First-principles data

Compound & Space group & System & Theory & Remark & Result & lab value \\
\hline
CsFe2F7 & Cmmm & - & r2SCAN+U & - & formation energy -2.76 eV per atom & - \\
Co7 Nb1 & No. 225 & - & r2SCAN & - & computed band gap 0.00 eV & - \\
Li2Tl2OBr2 & I4/mmm & - & rev-vdW-DF2 & - & density 6.20 g/cm³ & - \\
Nb1 O10 P3 & No. 1 & - & r2SCAN & - & formation energy -2.34 eV per atom & - \\
CuAu-ordered GaAlN2 & P-4m2 & +2.4% biaxial strain in the (001) plane & PBEsol on HSE06 bands with spin–orbit coupling & - & hole mobility at 300 K (mean over directions) 34.62 cm²/(V s); hole mobility at 300 K (in the strained plane, on average) 33.35 cm²/(V s); hole mobility at 300 K (normal to the strained plane) 37.16 cm²/(V s) & Al0.5Ga0.5N (alloy, wurtzite, P63mc): hole mobility = 2.7 cm²/(V s) (film, 2.2e+17 carriers per cm³, p-type, Mg-doped, on AlN/sapphire template) \\
K3 P7 S19 & No. 4 & - & r2SCAN+rVV10 & - & density 2.23 g/cm³; energy above competing phases 19 meV/atom; cohesive energy 3.45 eV/atom & - \\
Ba2ZnO2Br2 & C2/m & - & r2SCAN & - & bulk modulus 37 GPa & - \\
Ca1 Pb3 & No. 221 & - & LDA & doubtful & density of states within about 0.2 eV of the Fermi level 0.366 states/eV per atom; mean Fermi velocity 5.333 10⁵ m/s & - \\
ordered Sr$_{0.5}$Ca$_{1.5}$HgSn & No. 115 & - & PET-MAD-S 1.6 (machine-learned potential) & - & bulk modulus 41 GPa & - \\
thallium antimony telluride & No. 166 & - & rev-vdW-DF2 & - & volume 33.8 Å³ per atom & volume = 32.93 Å³/atom (diffraction) \\
Ag1 Cu2 Rh1 & No. 123 & - & MACE-MPA-0 (machine-learned potential) & - & lowest optical phonon at the zone centre (negative if imaginary) -25.47 cm⁻¹ & - \\
Ag1 Pt1 Ru1 Ti1 & No. 216 & - & r2SCAN & - & elastic constant C44 88.21 GPa; Drude plasma energy (mean over directions) 4.454 eV; resistivity times mean free path, ρλ (mean over directions) 10.21 10⁻¹⁶ Ω m²; Poisson's ratio (Hill average) 0.414 & - \\
half-Heusler ZrRhBi & - & - & HSE06 & - & computed least direct gap 1.81 eV & - \\
C2 Ti1 W1 & No. 115 & - & PBEsol & - & resistivity from phonons at 300 K (in the basal plane) 22.52 μΩ cm; resistivity from phonons at 300 K (along c) 39.45 μΩ cm; electron-phonon coupling constant λ 0.584; electrons' mean free path at 300 K 4.611 nm & - \\
Ag3 Bi1 S3 & No. 148 & - & r2SCAN+D4 & - & density 6.16 g/cm³; energy above competing phases 110 meV/atom & - \\
wurtzite boron phosphide & - & at 16 GPa & PBEsol & - & lattice constant a 3.094 Å; lattice constant c 5.139 Å; density 3.258 g/cm³; mean distance to the nearest neighbour 1.901 Å; shortest distance from B to its first shell of neighbours 1.901 Å; longest distance from B to its first shell of neighbours 1.919 Å & BP (cubic, F-43m) at ambient pressure: density = 2.97 g/cm³ \\
TaSe2 & P63/mmc & sheet, 4 layers & PBE+D3(BJ) & - & cleavage energy 0.57 J/m² & - \\
B2 Hg1 Li2 & No. 166 & - & r2SCAN & - & density 6.06 g/cm³; energy above competing phases 97 meV/atom; cohesive energy 3.42 eV/atom; states at Fermi level 0.21 per eV per atom & - \\
Cs3RbTe4 & Pm & - & r2SCAN+rVV10 & - & density 4.84 g/cm³; energy above competing phases 5 meV/atom; cohesive energy 2.73 eV/atom & - \\
As1 In4 N3 & No. 215 & - & PET-OMAD-S (machine-learned potential) & - & volume 18.2 Å³ per atom & - \\
Cu1 Se2 Y1 & No. 156 & - & r2SCAN & - & density 5.58 g/cm³; energy above competing phases 12 meV/atom; cohesive energy 4.69 eV/atom & Cu1 Se2 Y1 (trigonal, P-3): density = 5.57 g/cm³ (X-ray) \\
Ga1 N1 Sr1 & No. 129 & - & r2SCAN & - & width of the clear window above the lowest plasmon 0.00 eV; width of the hyperbolic range of photon energy 0.26 eV; chroma C* 14; lightness L* 59; redness a* 10; yellowness b* 10 & - \\
Al1 Cu2 Li4 Sn1 & No. 115 & - & r2SCAN, from the optical spectrum & - & plasma energy of the free electrons 6.70 eV & - \\
Ag1 La1 O2 & No. 156 & - & r2SCAN & - & volume 17.4 Å³ per atom & - \\